Computed values

Bi3La3O11(100) surface (No. 201) by r2SCAN meta-GGA (remark: perhaps lowered by a distortion) => surface energy 0.5 J/m2
AlAu2Ca (No. 62) by r2SCAN meta-GGA => volume 20 Å³/atom
Ga6RbGe (No. 164) by r²SCAN+rVV10 => volume 26 Å³/atom
Co2Sc3Ge3 (No. 63), wavelength: 633, thickness: 10 by PBEsol, for the best-conducting or the mean polarisation (remark: above a zero of ε1 at 1.03 eV that is too damped to count) => energy of the lowest plasmon for the best-conducting or the mean polarisation 16.65 eV
Sr6Ge2N (P21/c) by r2SCAN meta-GGA => energy above hull 0.0 meV/atom, cohesive energy 3.25 eV/atom, density 3.91 g/cm³
Rb3Ba4AgHf2Zr2Nb4O24 (Cmm2) by r2SCAN meta-GGA => density 6.60 g/cm³, energy above competing phases 23 meV/atom, cohesive energy 6.38 eV/atom
tetragonal Nb3Si (100) on top of cubic MgS (100) by r²SCAN+rVV10 with HSE06 band edges (remark: this method failed a lab check: a barrier's change between two metals on one substrate) => electron barrier 0.94 eV, hole barrier 2.89 eV
Au2CoSc3 (No. 123) by r2SCAN meta-GGA => formation energy -0.7 eV/atom
ruthenium monosilicide (RuSi) (No. 225) by TM => formation energy 0.0 eV/atom; vs observed: RuSi (phase not stated): formation enthalpy -67 kJ/mol (298 K)
Ti2ZnN (Cmcm) by r²SCAN+rVV10 => net magnetic moment 0.0 μB/atom
orthorhombic MoP2 (010)/tetragonal Ca4Sb2O (001) interface by r²SCAN+rVV10 => shortest distance across 2.78 Å, interface dipole 1.24 eV
barium trimolybdate (BaMo3O10) (No. 14) by HSE06 hybrid DFT => calculated band gap 3.8 eV
ErNi2P2 (I4/mmm) by r2SCAN meta-GGA => plasma energy 4.3 eV, root mean square Fermi speed 0.56 ×10⁶ m/s, states of both spins at Fermi level 0.31 per eV per atom, electron phonon coupling lambda 0.28, transport electron phonon coupling 0.31, phonon energy below which half of the transport coupling lies 19 meV
Zn5MgSe6 (No. 8) by r2SCAN meta-GGA => mean electron effective mass 0.14 m_e
NbCu3S3Se (No. 160) by evGW0@r²SCAN => calculated band gap 2.7 eV
zircon gadolinium orthovanadate(110) surface, top layer 2 O, then GdV by r2SCAN meta-GGA => moment within spheres of topmost atoms (Gd) 6.85 μB
orthorhombic CaTi2O4 (021)/cubic TiC (100) interface by r²SCAN+rVV10 => work of separation 2.90 J/m², shortest distance across 2.18 Å, contact potential -0.74 eV
GaAl2Zr (No. 139) by r2SCAN meta-GGA => formation energy -0.5 eV/atom
Ag3Cu2La2 (No. 12) by r2SCAN meta-GGA => quadrupole coupling size (Cu) 28.1 MHz, highest NQR line (Cu) 15.2 MHz
P-3m1 BaMg2Bi2(0001) on C2/c Ta2O5(100) by r²SCAN+rVV10 => work of separation 0.76 J/m², shortest distance across 2.04 Å
AgBa2Te (No. 63) by r²SCAN+rVV10 => interband ε2 (3 eV) 5.9, interband ε2 (5 eV) 4.5
BaIn2Cl2Br2 (No. 12), in the unit cell of In2PbCl2Br2 by r²SCAN+rVV10 (remark: doubtful: it relaxed to a cell whose proportions differ from the given one's by over 8%) => calculated smallest direct gap 2.622 eV
MnBa2O3 (No. 62) by r2SCAN meta-GGA => volume 18 Å³/atom; vs observed: MnBa2O3 (Cc): volume 17.88 Å³/atom (diffraction)
Zn5Rh (No. 65) by r2SCAN meta-GGA => bulk modulus 127 GPa